| crystal | space group | system | functional | remark | net magnetic moment μ [μ_B/atom] | expt. |
|---|---|---|---|---|---|---|
| tetragonal Nd₂MgNi₂ | P4/mbm | - | r²SCAN | 4f moments left out | 0.00 | - |
| monoclinic CsCeGeSe₄ | P2₁ | - | r²SCAN+rVV10 | - | 0.14 | - |
| MgNi5 | Cmmm | - | r²SCAN | - | 0.46 | - |
| trigonal K₃Cr(AsO₄)₂ | P-3m1 | - | r²SCAN+U | - | 0.00 | - |
| monoclinic SrNiAu₁₁ | C2/m | - | r²SCAN | - | 0.00 | - |
| trigonal Fr₂PuBr₆ | P-3m1 | - | r²SCAN+rVV10 | - | 0.00 | - |
| tetragonal LiGa₃As₂S₂ | P-4m2 | - | r²SCAN | - | 0.00 | - |
| cubic Ti₈ReFe₇ | Pm-3m | - | r²SCAN | - | 0.00 | - |
| ZrAl3 | P63/mmc | - | r²SCAN | - | 0.00 | - |
| monoclinic Co(SO₄)₂ | C2/m | - | r²SCAN+U+rVV10 | - | 0.00 | - |
| CeBiOS2 | P4/nmm | - | r²SCAN+rVV10 | - | 0.16 | - |
| orthorhombic Cs₃RbIr₂Cl₂Br₁₀ | Pmm2 | pressurized to 4 GPa | HSE06 | doubtful: the run may have ended in a false, metastable or unconverged electronic or spin state | 0.00 | - |
| rhombohedral Mg₂ZnRuO₆ | R3 | - | r²SCAN | - | 0.20 | - |
| AgFe2IO6 | R3 | - | MVS | - | 0.00 | - |
| O3-NaFeO₂ | - | - | r²SCAN+U | - | 0.00 | saturation moment per atom 1.25 μB (in a saturating field, pulsed-field magnetization to 25 T) |
| V2PtC | P63/mmc | - | r²SCAN | - | 0.00 | - |